Computed values

As measured, Ni (Fm-3m) has a longitudinal speed of sound of 5.6 km/s (isotropic), a transverse speed of sound of 2990 m/s, or 2.99 km/s (polycrystal, unmagnetized) and a Debye temperature of 472 K (single crystal, from elastic constants, from low-temperature single-crystal elastic constants). At the r2SCAN+rVV10 level, γ-Ni shows a longitudinal wave velocity v_l of 6.35 km/s, a transverse acoustic velocity of 3.47 km/s and a Debye temperature θ_D of 522 K.
At the r2SCAN+rVV10 level, a-Si0.56B0.24Sr0.2O1.68 (remark: a learned potential made the glass) shows a longitudinal wave velocity of 4.95 km/s and a S-wave velocity of 2.83 km/s.
Measurements on Fe (Im-3m) find a longitudinal speed of sound of 5950 m/s (298 K, electrolytic iron), a transverse speed of sound of 3.23 km/s (293 K, isotropic solid) and a Debye temperature of 453 K (calorimetric, heat capacity Debye fit). At the PBEsol level, alpha-Fe shows a longitudinal wave velocity v_l of 6.57 km/s, a transverse acoustic velocity of 3.53 km/s and a Debye temperature θ_D of 527 K.
At the r2SCAN+rVV10 level, a-Si0.57B0.43OxNy (N/(N+O) = 0.17) (remark: a learned potential made the glass) shows a longitudinal wave velocity of 6.11 km/s and a S-wave velocity of 3.49 km/s.